Ba4LiMo2N7 (P2/c, 56 atoms per cell, diffraction) by measurement -> volume of the unit cell 1023 Å³, or 18.27 Å³ per atom
V2Cu3PbCl2O8 (Ibam, 64 atoms per cell, diffraction) by measurement -> volume of the unit cell 929.9 Å³, or 14.53 Å³ per atom
GdCo5 (CaCu5 type, P6/mmm, 6 atoms per cell) by measurement -> volume of the unit cell 85.01 Å³, or 14.17 Å³ per atom
Pr2Si2O7 (P21/c, Z = 4, diffraction) by measurement -> volume of the unit cell 610.4 Å³, or 13.87 Å³ per atom